According to r2SCAN+rVV10, monoclinic RhTe$_2$ (rhodium ditelluride) (#12) has a density of 8.36 g/cm³, an energy above competing phases of -44 meV/atom, a cohesive energy of 4.09 eV/atom and a states at Fermi level of 0.19 per eV per atom. When RhTe2 (pyrite, Pa-3) is measured, the density is 8.89 g/cm³ (polycrystal, X-ray density from lattice parameter).
At the DFT-r2SCAN level, Mg3Ga8TeO18 (P3) shows a density of 5.82 g/cm³ and a cohesive energy of 4.83 eV/atom.
At the DFT-r2SCAN level, rhombohedral BiZnO$_3$ (#146) shows a net moment of 0.00 μB per atom.
According to DFT-r2SCAN, tetragonal ThSnSe (#129) has an energy of formation of -1.40 eV per atom.
At the DFT-HSE06 level, γ-gallium(II) selenide (#160) shows a computed least direct gap of 1.61 eV. When it is measured, the band gap is 2.0 eV.
According to DFT-r2SCAN, cubic ScNiPt$_6$ (#225) has a largest atomic moment of 1.13 μB and a size of the spin polarisation at Fermi level of 9 %.
At the DFT-r2SCAN level, rock-salt scandium phosphide shows a resistivity at 300 K of 15.3 μΩ cm.
At the r2SCAN+rVV10 level, rhombohedral Bi$_2$MnSe$_4$ (manganese bismuth selenide) (#166) shows a net moment of 0.00 μB per atom.
At the DFT (LDA) level, orthorhombic Ti$_2$N$_2$O (#36) shows a computed band gap of 2.13 eV.
At the DFT-r2SCAN level, orthorhombic ThPtAu (#63) shows a net moment of 0.00 μB per atom.
At the DFT-HSE06 level, rhombohedral Ba$_3$(CN$_2$)Cl$_4$ (#166) shows a computed band gap of 4.10 eV.
At the DFT-r2SCAN level, NaGeO(PO4) (Pna21) shows a density of 3.60 g/cm³, an energy above competing phases of 0 meV/atom and a cohesive energy of 5.01 eV/atom.
According to rSCAN, β-brass (CuZn) (Pm-3m) has a volume of 12.5 Å³ per atom. Measurements on it find a volume of 12.77 Å³/atom (diffraction).
According to PBEsol with the coupling to phonons, tetragonal Hf$_4$RuPd (#123) has a Sommerfeld coefficient γ of 15.81 mJ/(mol K²).
According to GFN1-xTB (tight binding), diamond cubic tin (biaxially strained by -1.2% in the (111) plane) has an energy relative to the unstrained cell of 2.969 meV/atom and a mean in-plane stress, positive in tension of -1.195 GPa.
At the r2SCAN, for the best-conducting or the mean polarisation level, rhombohedral YZrSe$_2$ (#166) shows an energy of the lowest plasmon for the best-conducting or the mean polarisation of 3.19 eV.
According to EAM (force field), gamma-titanium aluminide (biaxially strained by +3% in the (001) plane) has an energy relative to the unstrained cell of 14.68 meV/atom and a mean in-plane stress, positive in tension of 4.296 GPa.
According to DFT-HSE06, RbBaCuC4 (I4mm) has a computed least direct gap of 3.55 eV and a density of 3.20 g/cm³.
At the DFT-PBEsol level, hexagonal Nb$_2$CSi (#187) shows a bulk modulus of 217 GPa.
According to r2SCAN, with polar phonons by Feynman's polaron, Sr2CaP2 (Cmc21) has a mass of the electrons' large polaron of 0.573 mₑ.
According to DFT-r2SCAN, trigonal Ti$_6$Hg$_2$B (#164) has a density of 7.70 g/cm³, an energy above competing phases of 102 meV/atom, a cohesive energy of 4.11 eV/atom and a states at Fermi level of 0.61 per eV per atom.
At the DFT-r2SCAN level, CrB-type manganese monoboride shows a largest atomic moment of 2.16 μB, a magnetisation of 1.46 T, a size of the spin polarisation at Fermi level of 8 % and a lead of parallel spins over the best other order of 5 meV per magnetic atom. In the lab, it shows a saturation moment per atom of 0.77 μB (10 K, vibrating-sample magnetometry).
At the DFT-r2SCAN level, ScNiAs (P-62m) shows an energy of formation of -1.05 eV per atom.
At the r2SCAN+D4 level, tetragonal Ag$_2$S (silver sulphide) (#141) shows a volume of 20.1 Å³ per atom. When Ag2S (P21/c) is measured, the volume is 18.95 Å³/atom (diffraction).